First-principles data

OsSbAs (P2_12_12_1, orthorhombic) was studied in r2SCAN, where its formation energy per atom equals -0.14 eV/atom. Na3AgC4 (C2/m, monoclinic) was studied in r2SCAN, where its formation energy per atom equals 0.27 eV/atom. Within MACE-MPA-0 (machine-learned potential), Li2CaPbO4 (I-42m, tetragonal) is found to have a formation energy per atom of -1.94 eV/atom. Li2PrIBr2 (R3m) was studied in r2SCAN+rVV10, where its formation energy per atom equals -1.50 eV/atom. HBO2 (Cc, monoclinic) was studied in r2SCAN, where its formation energy per atom equals -1.95 eV/atom. When HBO2 (phase not stated) is measured, the formation enthalpy is -794.25 kJ/mol (298.15 K). AlB2-type NbB2 (P6/mmm) was studied in r2SCAN, where its formation energy per atom equals -0.76 eV/atom. Measurements on it find a formation enthalpy of -181 kJ/mol (298 K, direct synthesis calorimetry). HfO2 (C2/m, monoclinic) was studied in MACE-MPA-0 (machine-learned potential), where its formation energy per atom equals -3.69 eV/atom. Experiment gives HfO2 (phase not stated) a formation enthalpy of -271 kcal/mol (298 K). Within PET-OMAD-S (machine-learned potential), wurtzite CdS (P63mc) is found to have a formation energy per atom of -0.63 eV/atom. Measurements on it find a formation enthalpy of -162 kJ/mol (α (hexagonal), 298 K). CsGaH3 (C2/m, monoclinic) was studied in r2SCAN, where its formation energy per atom equals -0.29 eV/atom. RhCuAl2 (P4/mmm, tetragonal) was studied in r2SCAN, where its formation energy per atom equals -0.70 eV/atom. GeHCl3 (Pnma, orthorhombic) was studied in r2SCAN+D4, where its formation energy per atom equals -0.86 eV/atom. Within r2SCAN, ThNi4Zn (F-43m) is found to have a formation energy per atom of -0.37 eV/atom. BaCa3Rh3H12 (R-3m, rhombohedral) was studied in PBEsol, where its formation energy per atom equals -0.62 eV/atom. CuCrF6 (P-1, triclinic) was studied in r2SCAN+U, where its formation energy per atom equals -2.35 eV/atom. Within PBEsol, GaAl2P3 (I-4m2, tetragonal) is found to have a formation energy per atom of -0.51 eV/atom. Lu2Cu2AgAl (Cmcm, orthorhombic) (spin-restricted) was studied in r2SCAN, where its formation energy per atom equals -0.32 eV/atom.